| Crystal | Symmetry | Case | experiment | Method | Remark | Highest zone-center phonon [cm⁻¹] |
|---|---|---|---|---|---|---|
| B1 GaN | - | (111) biaxial strain, ε∥ = -3%, ε⊥ = 0 | unstrained GaN (F-43m): highest zone-centre phonon = 552 cm⁻¹ | DFT-r2SCAN | without LO-TO splitting | 335 |
| LuO₃ | #63 | - | - | DFT-r2SCAN | without LO-TO splitting | 1188 |
| KSrCO₃F | #187 | biaxial ε∥ = -1%, (0001) plane | - | DFT-PBEsol | without LO-TO splitting | 1437 |
| Bi₂O₂S | #58 | - | - | DFT-r2SCAN | without LO-TO splitting | 547 |
| Ga4Sb3As | P-43m | - | - | r2SCAN+rVV10 | without LO-TO splitting | 236 |
| CaH₄S₂Br₂ | #12 | - | - | vdW-DF-cx | without LO-TO splitting | 2433 |
| RbKS | #216 | - | - | DFT-r2SCAN | without LO-TO splitting | 158 |
| hexagonal Pd₂Ge | #189 | biaxial ε∥ = +3%, (0001) plane | - | DFT-r2SCAN | without LO-TO splitting | 218 |
| Ti₂S₄Br₃Cl | #1 | same cell size and shape as Hf₂S₄Br₃Cl | - | SevenNet-0+D3(BJ) (machine-learned potential) | without LO-TO splitting | 549 |
| Ta2Si | P-3m1 | -3% biaxial strain in the (10-10) plane | - | MACE-MPA-0 (machine-learned potential) | without LO-TO splitting | 406 |
| Pb3ZnSe2Te2 | R-3m | - | - | GFN1-xTB (tight binding) | without LO-TO splitting | 171 |
| YVOSe₂ | #12 | under an applied pressure of 5 GPa | - | DFT-r2SCAN | without LO-TO splitting | 521 |
| SnSi7 | Amm2 | - | - | PET-OMAD-S (machine-learned potential) | without LO-TO splitting | 482 |
| Fe₂CoB₂ | #127 | - | - | DFT-PBEsol | without LO-TO splitting | 712 |
| Sn2SeS | C2/m | - | - | DFT-PBEsol | without LO-TO splitting | 194 |
| InSnSb | P3m1 | - | - | HSEsol+SOC | without LO-TO splitting | 129 |
| Pt5InGe | P4/mmm | - | - | PET-MAD-S 1.6 (machine-learned potential) | without LO-TO splitting | 226 |
| pyrochlore Pr₂Zr₂O₇ | - | - | - | DFT-r2SCAN | without LO-TO splitting | 745 |
| YAgO₂ | #10 | - | - | MACE-MPA-0 (machine-learned potential) | without LO-TO splitting | 535 |
| BaSrAsI | R3m | - | - | optB88-vdW | without LO-TO splitting | 148 |
| Zn(N₃)₂ | #14 | - | - | r2SCAN+rVV10 | without LO-TO splitting | 2278 |
| Ta₅Ru | #65 | uniaxial [100] strain of +3% | - | DFT-PBEsol | without LO-TO splitting | 200 |
| zinc-blende SiGe | F-43m | +3.6% uniaxial strain along [001] | Si0.5Ge0.5 (diamond-type random alloy, Fd-3m): highest zone-centre phonon = 490 cm⁻¹ (film, 300 K, Raman scattering) | PET-OMAD-S (machine-learned potential) | without LO-TO splitting | 399 |
| SnGe₅S₂Te₄ | #8 | uniaxial [100] strain of -2% | - | DFT-PBEsol | doubtful: the cells may differ in a second way, such as a distortion that only some of them made, so their differences needn't come from the stated change; without LO-TO splitting | 210 |
| Zn4Cu2Ga | I4/mmm | - | - | PET-OMat-S (machine-learned potential) | without LO-TO splitting | 237 |
| TaNb₂ | #63 | - | - | DFT-HSE06 | without LO-TO splitting | 199 |
| SrAg₂V₄O₁₂ | #125 | - | - | DFT-r2SCAN | without LO-TO splitting | 944 |
| CeTaSbO | #129 | - | - | DFT-PBEsol | without LO-TO splitting | 407 |
| InAlSe₂ | #9 | - | - | PET-OMAD-S (machine-learned potential) | without LO-TO splitting | 362 |
| Na₂CdSiSeTe₃ | #8 | - | - | DFT-r2SCAN | without LO-TO splitting | 408 |
| SrCaMn₄Ge₄ | #65 | - | - | DFT-PBEsol | without LO-TO splitting | 291 |
| Ba₃YScS₆ | #167 | - | - | r2SCAN+rVV10 | without LO-TO splitting | 324 |